* AlBO3 (C2/c, #15): r2SCAN mean atomic volume 7.5 Å³ per atom; vs experiment: AlBO3 (R-3c): volume = 7.91 Å³/atom (diffraction)
* ZrW3N4 (Pm-3m, #221): PBEsol bulk modulus B 354 GPa
* KMo3Te3 (P63/m): r2SCAN density 6.15 g/cm³, cohesive energy 4.10 eV per atom
* CsKCr2Te4 (R-3m, #166): r2SCAN density 5.22 g/cm³, energy relative to competing phases -1 meV per atom, cohesive energy 3.00 eV per atom
* B2 TiRu (Pm-3m, #221): PBE density of states within about 0.2 eV of the Fermi energy 0.258 states/eV per atom, mean Fermi velocity ⟨vF⟩ 7.033 10⁵ m/s
* Rb2CrVCl6 (I4/m): r2SCAN+U+rVV10 mean atomic volume 24.7 Å³ per atom
* H3C–Si–CH2–Si–H dimers at +0.5% strain: Quantum ESPRESSO (PBE, equivalent core) right-atom Si 2p BE shift 0.47 eV
* rock-salt ScP (Fm-3m): the RPA on formation and cohesion (on PBEsol's orbitals) RPA-calculated E_form -1.61 eV per atom, E_coh (RPA) 5.11 eV per atom; vs experiment: formation enthalpy = -343 kJ/mol (298 K, Knudsen effusion at 1767-2209 K), cohesive energy = 5.503 eV per atom (heats of formation)
* MnZrV2O8 (C2/m, #12): r2SCAN+U density 3.87 g/cm³, energy relative to competing phases 21 meV per atom
* Mo11Rh (Immm, #71): r2SCAN density 10.33 g/cm³, energy relative to competing phases 85 meV per atom, cohesive energy 5.56 eV per atom, DOS at the Fermi level 0.83 per eV per atom
* YRh3C (Pm-3m, #221): PBE density 9.37 g/cm³, energy relative to competing phases -52 meV per atom, cohesive energy 6.35 eV per atom, DOS at the Fermi level 0.10 per eV per atom
* Li6B2H (P-6m2, #187): r2SCAN magnetic moment 0.00 μB per atom
* SiSn (P-6m2, #187): r2SCAN (remark: doubtful) effective mass of electrons 0.13 m0
* Mg2Zn3O5 (C2/m, #12), shear strain of +3% between the [010] and [100] directions: PBE (remark: doubtful) directionally averaged hole effective mass (harmonic mean) 1.093 m0
* alpha-quartz SiO2 (P3121, #152), (0001) in-plane biaxial strain of +1%: WC mean atomic volume 12.5 Å³ per atom; vs experiment: unstrained SiO2 (P3221): volume = 12.55 Å³/atom (diffraction)
* Ag2Cu7O8 (Cmm2, #35): r2SCAN (remark: the magnetic order is undecided) maximum local magnetic moment 0.58 μB, saturation magnetization 0.00 T, energy change from FM to the most stable non-FM ordering -23 meV per magnetic atom